Simulation summary

compound & space group & system & method & result & experimental value \\
\hline
C10H14Cl6S2Sb2 & P21/c, #14 & - & r²SCAN+rVV10 & mean Bader basin volume (Sb) 20.2 Å³; mean Bader basin volume (C) 9.5 Å³; mean Bader basin volume (H) 6.5 Å³; mean Bader basin volume (S) 27.6 Å³; mean Bader basin volume (Cl) 32.5 Å³ & - \\
2H-SiC & P63mc, #186 & +3.6% [11-20]/[1-100] shear strain & DSH & calculated band gap 3.25 eV & unstrained SiC (P63mc): band gap = 3.33 eV (optical) \\
K2NaCrO4 & I-4, #82 & - & r²SCAN+U & nearest neighbours (Cr–O) 1.70 Å; nearest neighbours (Na–O) 2.24 Å; nearest neighbours (K–O) 2.60 Å & - \\
Sr2NpO2N2 & I4/mmm & - & DFT (r2SCAN) & electrons per atom (filled shells, Np 6d) 1.9; band centre from the valence band top (filled shells, Np 6d) -3.85 eV; electrons per atom (filled shells, Np 5f) 3.8; band centre from the valence band top (filled shells, Np 5f) -1.78 eV; electrons per atom (filled shells, O 2p) 5.0; band centre from the valence band top (filled shells, O 2p) -3.04 eV & - \\
CoSb2 & Pnnm, #58 & - & HSE06+SOC & undoped conductivity over relaxation time (a, 300 K) 190 ×10¹⁸ per Ω m s; undoped conductivity over relaxation time (a, 600 K) 190 ×10¹⁸ per Ω m s; undoped conductivity over relaxation time (a, 900 K) 190 ×10¹⁸ per Ω m s; undoped conductivity over relaxation time (b, 300 K) 160 ×10¹⁸ per Ω m s; undoped conductivity over relaxation time (b, 600 K) 160 ×10¹⁸ per Ω m s; undoped conductivity over relaxation time (b, 900 K) 160 ×10¹⁸ per Ω m s & - \\
Ca(N3)2 & Fddd, #70 & - & hybrid DFT (HSE06) & net magnetic moment 0.00 μB/atom & - \\
Hf2AlN MAX phase & P63/mmc, #194 & compare: mixture & PBEsol against the same mixture relaxed again & energy in PBEsol above the mixture of its competing phases 4 meV per atom & - \\
MgTiRhZn & P4mm, #99 & - & DFT (r2SCAN) & permittivity at 633 nm (ε1) 8.8; permittivity at 633 nm (ε2) 21 & - \\
Cu4NiSi2S7 & P1 & at 300 K & DFT (r2SCAN) & lattice thermal conductivity within one 100 nm grain (a) 2.2 W/(m K); lattice thermal conductivity within one 100 nm grain (b) 2.1 W/(m K); lattice thermal conductivity within one 100 nm grain (c) 2.1 W/(m K) & - \\
NaLuMgMoO6 & P21, #4 & - & DFT (r2SCAN) & volume 11.2 Å³/atom & - \\
CoGeOS & P21/m & - & r²SCAN+rVV10 & formation energy -0.62 eV/atom & - \\
TiTaPd4 & P4/mmm, #123 & - & DFT (r2SCAN) & states at Fermi level with spin-orbit coupling 0.33 per eV per atom & - \\